DFT results

At the PBEsol level, TiNbRu2 (P4/mmm) shows a lowest optical phonon at the zone centre (negative if imaginary) of 143.3 cm⁻¹.
At the r2SCAN+rVV10 level, Ba2ZrSe4 (I4/mmm) shows a formation energy of -2.05 eV/atom.
At the r2SCAN+rVV10, from the optical spectrum level, RbPdH2 (P4/mmm) shows a plasma energy of the free electrons of 4.89 eV.
According to r2SCAN, YbAl2Si2 (P-3m1) has a volume of 20.1 Å³/atom.
At the r2SCAN level, RuFe2Pt (P4/mmm) shows a magnetic moment of 0.00 μB/atom.
According to PBE, ScHfPt6 (P63/mmc) has a magnetic moment of 0.00 μB/atom.
At the LDA level, MoP (P-6m2) (-0.75% uniaxial strain along [1-100]) shows a volume of 13.9 Å³/atom. When unstrained MoP (P-6m2) is measured, the volume is 14.35 Å³/atom (diffraction).
According to HSE06, NaPb2LaSe4 (I4/mmm) has a volume of 28.8 Å³/atom.